{"formula": "trigonal InGeSbS", "sg": "P3m1, no. 156", "xc": "rev-vdW-DF2", "softest optical mode frequency at q = 0 (negative if unstable) [cm^-1]": 41.61}
{"formula": "monoclinic Zr2Se3", "sg": "C2/c, no. 15", "xc": "DFT-r2SCAN", "volume per atom [Å³ per atom]": 23.1}
{"formula": "tetragonal CoLa2Sb3", "sg": "P4mm, no. 99", "xc": "r2SCAN+rVV10", "density ρ [g/cm^3]": 6.96, "decomposition energy (negative if stable) [meV per atom]": 155, "cohesive energy of the solid [eV per atom]": 4.53, "N(EF) [per eV per atom]": 0.46}
{"formula": "tetragonal HfP4S12", "sg": "I41/a, no. 88", "case": "at 300 K", "xc": "DFT-r2SCAN", "ω at 50% κph accumulation (100 nm grains) [cm^-1]": 43, "ω at 90% κph accumulation (100 nm grains) [cm^-1]": 176}
{"formula": "LiAsSe2", "sg": "Cc", "case": "As on Se's site, site 4a at 0.26 0.29 0.28, in the growth that favours it most", "xc": "r2SCAN with HSE06 band edges", "charge-state +3 formation energy (EF at the VB maximum) [eV]": 0.99, "charge-state +2 formation energy (EF at the VB maximum) [eV]": 1.13, "charge-state +1 formation energy (EF at the VB maximum) [eV]": 1.03, "charge-state -1 formation energy (EF at the VB maximum) [eV]": 1.41}
{"formula": "half-Heusler RhHfSb", "xc": "DFT-r2SCAN", "remark": "signs depend on the cell's orientation", "ionic contribution to the Pockels coefficient r41 [pm/V]": -1.25}
{"formula": "monoclinic RuAuTe4", "sg": "P2/m, no. 10", "xc": "r2SCAN+rVV10", "R(450 nm) [%]": 46, "R(550 nm) [%]": 49, "R(633 nm) [%]": 51, "R(650 nm) [%]": 52}
{"formula": "tetragonal AgAu2Mn (100)", "sg": "I-4m2, no. 119", "case": "4.0 Å film", "xc": "PBEsol+SOC", "E_vac − EF [eV]": 4.68}
{"formula": "orthorhombic Ag3Co5", "sg": "Pmm2, no. 25", "xc": "MACE-MPA-0 (machine-learned potential)", "E_f [eV per atom]": 0.39}
{"formula": "hexagonal Al2CaGe2", "sg": "P63/mmc, no. 194", "xc": "DFT-r2SCAN", "magnitude of e²qQ/h at the Al site [MHz]": 0.493, "maximum aluminum nuclear quadrupole resonance (NQR) frequency [MHz]": 0.148, "EFG tensor eigenvalue Vzz for Ge [×10²¹ V/m²]": 1.53, "ηQ(Ge)": 0.00, "magnitude of e²qQ/h at the Ge site [MHz]": 7.26, "maximum germanium nuclear quadrupole resonance (NQR) frequency [MHz]": 1.21}
{"formula": "marcasite LiO2", "sg": "Pnnm", "xc": "DFT-r2SCAN", "compression modulus [GPa]": 54}
{"formula": "orthorhombic PdLa2Te", "sg": "Cmcm, no. 63", "xc": "r2SCAN+rVV10", "E_f [eV per atom]": -1.25}
{"formula": "rhombohedral Ti2CdZnO6", "sg": "R3, no. 146", "case": "1 + 1 superlattice", "xc": "DFT-HSE06", "E_f [eV per atom]": -2.45}
{"formula": "CaTa4O11", "sg": "P6322", "xc": "DFT-r2SCAN", "average QTAIM charge of Ca [e]": 1.67, "average QTAIM charge of Ta [e]": 3.07, "average QTAIM charge of O [e]": -1.27}
{"formula": "tetragonal Mo2TbCaO8", "sg": "I-4, no. 82", "xc": "DFT-HSE06", "remark": "4f levels left out", "computed minimum direct band gap [eV]": 1.59}
{"formula": "I4/mmm Dy2O2Te(101) on P63/mmc WSe2(0001)", "xc": "r2SCAN+rVV10 with HSE06 band edges", "remark": "4f levels left out", "valence band discontinuity ΔEv (positive if higher in the film) [eV]": 0.751, "conduction band discontinuity ΔEc (positive if higher in the film) [eV]": 1.00}
{"formula": "orthorhombic W2O11P2", "sg": "Pnma, no. 62", "case": "F incorporated on the O sublattice (F_O), site 4c at 0.49 0.25 0.11", "xc": "r2SCAN with HSE06 band edges", "remark": "further charges may be stable", "no. of unpaired electrons for defect charge +1": 0.00, "no. of unpaired electrons for defect charge 0": 1}
{"formula": "tetragonal CuTlS", "sg": "P4/nmm, no. 129", "case": "free-standing 2D crystal, 1 layer", "xc": "rVV10", "cleavage energy Ecl [J/m2]": 0.51}
{"formula": "tetragonal BeLi2I4", "sg": "I-42m, no. 121", "xc": "r2SCAN+rVV10", "mn* parallel to the (001) plane [m_e]": 0.52, "electron effective mass along c [m_e]": 0.57}
{"formula": "hexagonal RbCaCO3F", "sg": "P-62m, no. 189", "xc": "DFT-r2SCAN", "volume per atom [Å³ per atom]": 15.3, "experiment": "volume = 15.51 Å³/atom (293 K, diffraction)"}
{"formula": "HfS2(0001) on a Na2S(111) substrate", "xc": "r2SCAN+rVV10", "work of separation per unit area [J/m2]": 0.32, "smallest cross-interface atomic separation [Å]": 2.79, "interface dipole [eV]": 1.42}
{"formula": "monoclinic Ag2CO3", "sg": "P21/m, no. 11", "case": "at 4 GPa", "xc": "DFT-HSE06", "computed bandgap [eV]": 1.95, "experiment": "Ag2CO3 (monoclinic, P21/m) at ambient pressure: band gap = 2.36 eV (powder, UV-vis diffuse reflectance)"}
{"formula": "tetragonal NbMg2LaN4", "sg": "I-42m, no. 121", "xc": "DFT-HSE06", "computed minimum direct band gap [eV]": 3.81, "computed fundamental gap including spin–orbit effects [eV]": 3.65}
{"formula": "tetragonal Pt2Li5H9", "sg": "I4/mcm, no. 140", "xc": "DFT-r2SCAN", "computed lowest direct bandgap including spin-orbit interaction [eV]": 1.12}